Calculated properties

Task: estimate the Boltzmann equation in the hybrid HSE06 result for NaCuO2 [C2/m] (temperature: 300).
Answer: average κ$_L$ at 300 K (HSE06, BTE) 16.58 W/(m·K), lowest directional lattice thermal conductivity at 300 K from the Boltzmann transport equation with HSE06 4.15 W/(m·K), highest-to-lowest directional ratio of lattice thermal conductivity κ$_l$ at 300 K obtained by solving the BTE with HSE06 9.15, mean relative phonon linewidth at 300 K (BTE, HSE06) 2.16 % and relative coherence contribution to the lattice thermal conductivity at 300 K (BTE, HSE06) 1.63 %

Task: estimate the r2SCAN+rVV10 result for orthorhombic InAl$_4$Sb$_5$ [Imm2, orthorhombic] (absolute temperature 300 K).
Answer: κ$_L$ 19 W/(m·K), lattice contribution to thermal conductivity in the isotopically pure limit 20 W/(m·K), polycrystalline lattice thermal conductivity (100 nm grain size) 6.3 W/(m·K), lattice heat diffusivity 15 mm²/s, C$_V$/V 1.27 MJ/(m³ K) and specific-heat-weighted anharmonic phonon linewidth in percent of frequency 0.36

Q: What does DFT-PBEsol give for triclinic Pt$_{10}$SiGe [P$\bar{1}$, triclinic] (remark: doubtful: it relaxed to a cell whose proportions differ from the given one's by over 8%)?
A: The polycrystalline longitudinal sound velocity is 3.938 km/s, the v$_t$ (polycrystal) is 1.475 km/s and the Debye temperature (elastic) is 202.1 K.

Task: estimate the r2SCAN+rVV10 result for triclinic C$_{10}$H$_9$N$_3$O$_3$ [P$\bar{1}$, triclinic].
Answer: energy above the convex hull 261 meV atom⁻¹, cohesive energy per atom 5.06 eV/atom and D$_{calc}$ 1.65 g/cm³

Q: What does DFT-r2SCAN give for tetragonal ScTiCu$_4$ [P4/mmm, tetragonal]?
A: The total magnetic moment per atom is 0.00 μB/atom.

Q: What does DFT-r2SCAN give for the (111) tetragonal Ba$_3$PbMgUO$_9$ surface [P4/nmm, tetragonal] (remark: may be polar)?
A: The surface formation energy is 1.03 J m-2.

Task: estimate the DFT-HSE06 result for monoclinic MgSc$_2$Se$_2$Te$_2$ [C2, monoclinic].
Answer: D$_{calc}$ 3.724 g/cm³, avg. NN distance r$_{NN}$ 2.638 angstrom, lattice constant a 8.627 angstrom, lattice parameter b 12.21 angstrom, unit-cell edge length c 6.139 angstrom and β (conventional cell) 133.3 °

Q: What does DFT-r2SCAN give for cubic HfRhZnAl [F$\bar{4}$3m, cubic]?
A: The 5d-projected electron count per Hf site in the occupied bands is 3.4, the DOS-weighted average of E − E$_F$ over occupied Hf 5d states is -2.59 eV, the 4d-projected electron count per Rh site in the occupied bands is 8.4, the DOS-weighted average of E − E$_F$ over occupied Rh 4d states is -2.88 eV, the 3d-projected electron count per Zn site in the occupied bands is 9.9 and the DOS-weighted average of E − E$_F$ over occupied Zn 3d states is -7.84 eV.

Task: estimate the DFT-r2SCAN result for tetragonal YbNi$_2$As$_2$ [I4/mmm, tetragonal].
Answer: lattice constant a 4.006 angstrom, unit-cell edge length c 9.903 angstrom, D$_{calc}$ 9.203 g/cm³, avg. NN distance r$_{NN}$ 2.488 angstrom and average bond length from Ni to its 4 closest atoms 2.332 angstrom

Q: What does EAM (force field) give for Ag6Cu [C2/m]?
A: The B$_0$ is 110 GPa.

Q: What does r2SCAN+rVV10 give for Sn(100) on top of Hf-terminated SrHfO$_3$(010) (remark: this method failed a lab check: a work of adhesion's change between two substrates)?
A: The W$_{sep}$ is 0.700 J m-2, the W$_{ad}$ (capped at 2γ_metal) is 0.700 J m-2 and the contact angle θ is 79.7 °.

Q: What does a hybrid's calculation of manganese's light (HSE06 ΔSCF on r2SCAN+U's structure, scaled to measurement) give for orthorhombic AgZn$_3$GaS$_5$ [C222$_1$, orthorhombic]?
A: The Mn²⁺ photoluminescence (PL) energy is 2.079 eV.